Simulation summary

HSE06 predicts that AgCuBi (I4/mmm, No. 139) has a calculated energy gap of 0.0 eV.
HSE06+D3 gives C18H8Se4 (P21/c) a calculated energy gap of 2.6 eV.
r²SCAN+rVV10 predicts that Tl2(SH)Br (P21/m) has a calculated energy gap of 2.0 eV.
r²SCAN predicts that Sr2Ni3PdAs4 (P-4m2, No. 115) has a calculated energy gap of 0.0 eV.
r²SCAN predicts that full-Heusler Fe2TaAl (Fm-3m) has a calculated energy gap of 0.7 eV.
r²SCAN gives TiRhGe (P63/mmc) a calculated energy gap of 0.0 eV.
HSE06 gives ordered Sn0.5Si3.5N5 (Pc, No. 7) a calculated energy gap of 3.8 eV.
DSH predicts that orthorhombic tridymite (SiO2) (C222_1, No. 20) (+1.6% biaxial strain parallel to (010)) has a calculated energy gap of 10.6 eV. When unstrained SiO2 (phase not stated) is measured, the band gap is 9.0 eV (indirect).
GW (G0W0@HSE06) gives Mg2V2O7 (C2/c, No. 15) (start: HSE06) a calculated energy gap of 6.0 eV.
HSE06 gives TlUO3 (Pm-3m, No. 221) a calculated energy gap of 3.6 eV.
HSE06 predicts that α-Ti (P63/mmc) (+6.75% shear strain between [0001] and [11-20]) has a calculated energy gap of 0.0 eV. In the lab, unstrained Ti (P63/mmc) shows a band gap of 0 eV (a metal, no gap).
r²SCAN+rVV10 gives C12H24MgO2 (P-1) a calculated energy gap of 3.8 eV.
optB88-vdW gives ScTaIr2 (Cmmm, No. 65) a calculated energy gap of 0.0 eV.
r²SCAN+U+rVV10 predicts that GaMoF6 (R-3, No. 148) has a calculated energy gap of 4.6 eV.
HSE06 gives Cd2HgSSe2 (Cmc2_1, No. 36) a calculated energy gap of 1.2 eV.
HSE06 gives AgLi2AcBi2 (P-3m1, No. 164) a calculated energy gap of 0.5 eV.